Simulation summary

[r²SCAN+U] CuTaO3 (C2/m, No. 12): theoretical density = 7.06 g/cc, energy above the convex hull of competing phases = 29 meV per atom
[DFT (r2SCAN)] wolframite-type MgWO4: theoretical density = 6.91 g/cc, energy above the convex hull of competing phases = -99 meV per atom, cohesive energy = 6.15 eV atom⁻¹ [expt.: density 6.89 g/cm³]
[r²SCAN+U] BaMnTaO5 (P-1, No. 2): theoretical density = 7.44 g/cc, energy above the convex hull of competing phases = 17 meV per atom
[DFT (r2SCAN)] Li4ZrGa6Al9 (R-3m, No. 166): theoretical density = 4.00 g/cc, energy above the convex hull of competing phases = 62 meV per atom, cohesive energy = 3.27 eV atom⁻¹, D(EF) = 0.28 per eV per atom
[DFT (r2SCAN)] Cr6C (P21/m, No. 11): theoretical density = 6.23 g/cc, energy above the convex hull of competing phases = 64 meV per atom, cohesive energy = 4.01 eV atom⁻¹, D(EF) = 0.10 per eV per atom
[DFT (r2SCAN)] Hf5Al3N (P63/mcm, No. 193): theoretical density = 10.3 g/cc
[DFT (r2SCAN)] U2Ir2Sn (P4/mbm, No. 127): theoretical density = 15.4 g/cc
[DFT (r2SCAN)] InMoN2 (C2/m): theoretical density = 6.24 g/cc, energy above the convex hull of competing phases = 145 meV per atom, cohesive energy = 4.62 eV atom⁻¹, D(EF) = 0.20 per eV per atom
[DFT (r2SCAN)] K2PbO3 (Cmc21, No. 36): theoretical density = 4.98 g/cc, energy above the convex hull of competing phases = 29 meV per atom, cohesive energy = 3.55 eV atom⁻¹
[r²SCAN+rVV10] amorphous (HfO2)0.87(Al2O3)0.13 (remark: a learned potential made the glass): density (d) = 8.328 g/cc, Young modulus = 152.609 GPa, mean number of nearest neighbours around a cation = 6.081, mean bond length ⟨d⟩ = 2.064 Å, ΔEf = -3.611 eV atom⁻¹
[DFT (r2SCAN)] ScMnFeAl (F-43m, No. 216): theoretical density = 5.14 g/cc, energy above the convex hull of competing phases = 151 meV per atom, cohesive energy = 4.04 eV atom⁻¹, D(EF) = 0.05 per eV per atom
[DFT (r2SCAN)] Mn3GaVSe8 (R3m): theoretical density = 5.25 g/cc
[r²SCAN+rVV10] PdGa2Se4 (P21/c, No. 14): theoretical density = 5.43 g/cc, energy above the convex hull of competing phases = 11 meV per atom, cohesive energy = 3.64 eV atom⁻¹
[DFT (r2SCAN)] cadmium dolomite (MgCdC2O6): theoretical density = 4.135 g/cc, mean nearest-neighbour (NN) spacing = 1.472 Å, lattice parameter a = 4.795 Å, c-axis length = 15.53 Å, ⟨d⟩ from the Cd site to its 6 NNs = 2.324 Å [expt.: a = 4.779, c = 15.688 Å (295 K, powder XRD)]
[r²SCAN+D3(BJ)] ZrVS2Se2 (P-6m2): theoretical density = 4.726 g/cc, mean nearest-neighbour (NN) spacing = 2.547 Å, lattice parameter a = 3.466 Å, c-axis length = 12.30 Å, ⟨d⟩ from the Zr site to its 6 NNs = 2.648 Å
[DFT (r2SCAN)] ScAl2Si (I-4m2, No. 119): theoretical density = 3.220 g/cc, mean nearest-neighbour (NN) spacing = 2.749 Å, lattice parameter a = 3.888 Å, c-axis length = 8.668 Å, ⟨d⟩ from the Sc site to its 12 NNs = 2.857 Å